Calculated properties

With r²SCAN, we obtain for CaPr$_{2}$Cu$_{4}$P$_{4}$ (space group P$\bar{3}$m1, #164) a V/N of 18.6 Å^3/atom.

With r²SCAN, we obtain for VSiO(PO$_{4}$)$_{2}$ (space group P$\bar{1}$, #2) a V/N of 13.9 Å^3/atom. As measured, VSiO(PO4)2 (P4/ncc) has a volume of 12.02 Å³/atom (diffraction).

With r²SCAN, we obtain for Tl$_{6}$Ge$_{2}$O$_{7}$ (space group P$\bar{3}$, #147) a V/N of 23.3 Å^3/atom.

With r²SCAN, we obtain for Mo$_{3}$CrC$_{4}$ (space group Imm2, #44) a V/N of 9.9 Å^3/atom.

With r2SCAN+U, we obtain for Cu$_{2}$FeRh$_{3}$O$_{7}$ (space group P$\bar{1}$, #2) a V/N of 11.7 Å^3/atom.

Calculations on Hf$_{3}$TaN (space group Pm$\bar{3}$m, #221) with TM yield a V/N of 17.2 Å^3/atom.

With PET-OMat-S (machine-learned potential), we obtain for Hg$_{4}$CdSe$_{2}$Te$_{3}$ (space group Imm2, #44) ((010) plane strained biaxially by +0.5%) a V/N of 34.4 Å^3/atom.

Calculations on SrTiPt$_{2}$Al (space group I$\bar{4}$m2, #119) with MACE-MPA-0 (machine-learned potential) yield a V/N of 20.6 Å^3/atom.

With HSEsol, we obtain for MgCd24Be5Se30 (space group C2) a V/N of 25.5 Å^3/atom.

Calculations on FrAm$_{2}$Cl$_{8}$ (space group C2/m, #12) with r2SCAN+rVV10 yield a V/N of 26.9 Å^3/atom.

With N12, we obtain for PdCoO$_{2}$ delafossite a V/N of 10.1 Å^3/atom.

With GGA-PBEsol, we obtain for Pt2Pd2Cd (space group Immm) (remark: doubtful: it relaxed to a cell whose proportions differ from the given one's by over 8%) a V/N of 15.4 Å^3/atom.

Calculations on AgPt$_{2}$Se$_{3}$ (space group P$\bar{3}$m1, #164) with r²SCAN yield a V/N of 20.9 Å^3/atom.

Calculations on Hg$_{2}$Zn$_{3}$S$_{2}$Te$_{3}$ (space group R3m, #160) with HSE yield a V/N of 27.6 Å^3/atom.

Calculations on Ga6AlP5As2 (space group R3m) with PET-OMat-S (machine-learned potential) yield a V/N of 21.7 Å^3/atom.

Calculations on CaSbS$_{3}$ (space group R$\bar{3}$, #148) with rev-vdW-DF2 yield a V/N of 26.3 Å^3/atom.

With r²SCAN, we obtain for SrNiPdGa$_{2}$ (space group I$\bar{4}$m2, #119) a V/N of 19.2 Å^3/atom.

Calculations on tetragonal rutile VO$_{2}$ with MACE-MPA-0 (machine-learned potential) yield a V/N of 10.3 Å^3/atom. In the lab, it shows a volume of 9.77 Å³/atom (diffraction).

Calculations on LaCu$_{3}$Si (space group P4mm, #99) with MACE-MPA-0 (machine-learned potential) yield a V/N of 17.4 Å^3/atom.

Calculations on a random substitutional alloy of Ga$_{x}$Au$_{1-x}$Sb (x = 0.867) (space group F$\bar{4}$3m, #216) with r2SCAN+rVV10 yield a V/N of 28.4 Å^3/atom.

With r²SCAN, we obtain for Sr$_{2}$MgAlN$_{3}$ (space group P2$_{1}$/c, #14) a V/N of 15.0 Å^3/atom.

Calculations on CdV$_{2}$O$_{6}$ (space group P$\bar{3}$1m, #162) with r²SCAN yield a V/N of 11.2 Å^3/atom. In experiments on CdV2O6 (C2/m), the volume is 12.01 Å³/atom (diffraction).

With r²SCAN, we obtain for YPd$_{2}$Sn$_{2}$ (space group P4/nmm, #129) a V/N of 21.6 Å^3/atom.

Calculations on K2NpF8 (space group I4/mmm) with r²SCAN yield a V/N of 19.3 Å^3/atom.

Calculations on Cs3Ge2S4 (space group C2/c) with r2SCAN+rVV10 yield a V/N of 34.7 Å^3/atom.

With r²SCAN, we obtain for Sr$_{3}$Ge$_{2}$B$_{6}$O$_{16}$ (space group P$\bar{1}$, #2) a V/N of 10.9 Å^3/atom. Measurements on Sr3Ge2B6O16 (P-1) find a volume of 10.87 Å³/atom (293 K, diffraction).

Calculations on ZnCo$_{3}$Fe$_{8}$O$_{16}$ (space group P$\bar{4}$m2, #115) with r2SCAN+U yield a V/N of 10.8 Å^3/atom.

With PET-OMat-S+D3(BJ) (machine-learned potential), we obtain for Mg2AuGaSe4 (space group I-42m) (at 2 GPa) a V/N of 24.3 Å^3/atom.

With r2SCAN+rVV10, we obtain for Ag13Zn2 (space group P-1) a V/N of 16.9 Å^3/atom.

Calculations on A15 V$_{3}$Sn with r2SCAN+rVV10 yield a V/N of 15.7 Å^3/atom. As measured, V3Sn (Pm-3n) has a volume of 15.35 Å³/atom (diffraction).

Calculations on AgAsS (space group Pnma, #62) with r²SCAN yield a V/N of 23.4 Å^3/atom.

With HSE03, we obtain for SrNi$_{2}$Ge$_{2}$ (space group Fmmm, #69) a V/N of 17.9 Å^3/atom.